Calculations on MnCo₃Te₄ (P4̄3m, #215) with r2SCAN meta-GGA yield a mean phonon frequency of 136 cm^-1, a θD (from mean phonon frequency) of 260 K, a width of the largest phonon bandgap of 17 cm^-1, a zero-point vibrational energy of 25.2 meV atom⁻¹ and an isochoric specific heat capacity (298 K) of 0.258 J/(g K).
Calculations on NdFe₃B₄O₁₂ (R32, #155) with r2SCAN+U yield a centroid of the Nd-projected phonon DOS of 127 cm^-1, a centroid of the Fe-projected phonon DOS of 251 cm^-1, a centroid of the B-projected phonon DOS of 889 cm^-1 and a centroid of the O-projected phonon DOS of 501 cm^-1.
With r2SCAN+rVV10, we obtain for Ba(SCN)Cl·H₂O (Pnma, #62) a centroid of the Ba-projected phonon DOS of 89 cm^-1, a centroid of the C-projected phonon DOS of 751 cm^-1, a centroid of the O-projected phonon DOS of 347 cm^-1, a centroid of the N-projected phonon DOS of 542 cm^-1, a centroid of the H-projected phonon DOS of 1611 cm^-1 and a centroid of the S-projected phonon DOS of 229 cm^-1.
With r2SCAN meta-GGA, we obtain for Cs₂S₂O₃·H₂O (C2/m, #12) a centroid of the Cs-projected phonon DOS of 60 cm^-1, a centroid of the H-projected phonon DOS of 1642 cm^-1, a centroid of the S-projected phonon DOS of 417 cm^-1 and a centroid of the O-projected phonon DOS of 425 cm^-1.
Calculations on SnSc₃B (Pm3̄m, #221) with r2SCAN meta-GGA yield a centroid of the Sc-projected phonon DOS of 203 cm^-1, a centroid of the Sn-projected phonon DOS of 100 cm^-1 and a centroid of the B-projected phonon DOS of 520 cm^-1.
With r2SCAN meta-GGA, we obtain for SnRb₂Si₃O₉ (P6₃/m, #176) a centroid of the Rb-projected phonon DOS of 82 cm^-1, a centroid of the Sn-projected phonon DOS of 219 cm^-1, a centroid of the Si-projected phonon DOS of 596 cm^-1 and a centroid of the O-projected phonon DOS of 500 cm^-1.
Calculations on ZrHf₂N (Cmmm, #65) with r2SCAN meta-GGA yield a centroid of the Hf-projected phonon DOS of 141 cm^-1, a centroid of the Zr-projected phonon DOS of 158 cm^-1 and a centroid of the N-projected phonon DOS of 498 cm^-1.
Calculations on Sn₂Rb₂O₃ (R3̄m, #166) with r2SCAN meta-GGA yield a centroid of the Rb-projected phonon DOS of 80 cm^-1, a centroid of the Sn-projected phonon DOS of 153 cm^-1 and a centroid of the O-projected phonon DOS of 320 cm^-1.
Calculations on CuBaS₃ (P2₁, #4) with r2SCAN+rVV10 yield a centroid of the Ba-projected phonon DOS of 82 cm^-1, a centroid of the Cu-projected phonon DOS of 145 cm^-1 and a centroid of the S-projected phonon DOS of 225 cm^-1.
Calculations on SnCoZr (P6̄2m, #189) with r2SCAN meta-GGA yield a centroid of the Zr-projected phonon DOS of 158 cm^-1, a centroid of the Co-projected phonon DOS of 183 cm^-1 and a centroid of the Sn-projected phonon DOS of 150 cm^-1.
As measured, LaCu3Ru4O12 (Im-3) has a Debye temperature of 480 K (polycrystal, calorimetric, T³ term of the heat capacity). Calculations on LaCu3Ru4O12 (Im-3) with r2SCAN meta-GGA yield a mean phonon frequency of 341 cm^-1, a θD (from mean phonon frequency) of 655 K, a width of the largest phonon bandgap of 47 cm^-1, a zero-point vibrational energy of 63.5 meV atom⁻¹ and an isochoric specific heat capacity (298 K) of 0.422 J/(g K).
Calculations on Ba4CuSb3O12 (Im-3m) with r2SCAN meta-GGA yield a centroid of the Ba-projected phonon DOS of 106 cm^-1, a centroid of the Cu-projected phonon DOS of 114 cm^-1, a centroid of the Sb-projected phonon DOS of 227 cm^-1 and a centroid of the O-projected phonon DOS of 360 cm^-1.
With r2SCAN meta-GGA, we obtain for HfO₂ (Pmn2₁, #31) a centroid of the Hf-projected phonon DOS of 164 cm^-1 and a centroid of the O-projected phonon DOS of 468 cm^-1.
With r2SCAN+rVV10, we obtain for Au₃CsS₂ (P3̄m1, #164) a centroid of the Cs-projected phonon DOS of 51 cm^-1, a centroid of the Au-projected phonon DOS of 72 cm^-1 and a centroid of the S-projected phonon DOS of 281 cm^-1.
Calculations on C₂H₈Br₃CuNO (P1̄, #2) with r2SCAN+rVV10 yield a centroid of the N-projected phonon DOS of 709 cm^-1, a centroid of the H-projected phonon DOS of 1730 cm^-1, a centroid of the Cu-projected phonon DOS of 143 cm^-1, a centroid of the C-projected phonon DOS of 821 cm^-1, a centroid of the O-projected phonon DOS of 425 cm^-1 and a centroid of the Br-projected phonon DOS of 101 cm^-1.
Calculations on Mg2Te3O8 (C2/c) with r2SCAN meta-GGA yield a centroid of the Mg-projected phonon DOS of 311 cm^-1, a centroid of the Te-projected phonon DOS of 184 cm^-1 and a centroid of the O-projected phonon DOS of 437 cm^-1.
Calculations on LiSr2CoN2 (P42/mnm) with r2SCAN meta-GGA yield a centroid of the Li-projected phonon DOS of 350 cm^-1, a centroid of the Sr-projected phonon DOS of 133 cm^-1, a centroid of the Co-projected phonon DOS of 205 cm^-1 and a centroid of the N-projected phonon DOS of 406 cm^-1.
With r2SCAN+rVV10, we obtain for Cr₄SrSe₈ (R3̄m, #166) a centroid of the Sr-projected phonon DOS of 99 cm^-1, a centroid of the Cr-projected phonon DOS of 196 cm^-1 and a centroid of the Se-projected phonon DOS of 143 cm^-1.
With r2SCAN meta-GGA, we obtain for Ga₈Rh₃Y₃ (Immm, #71) a centroid of the Y-projected phonon DOS of 130 cm^-1, a centroid of the Rh-projected phonon DOS of 146 cm^-1 and a centroid of the Ga-projected phonon DOS of 158 cm^-1.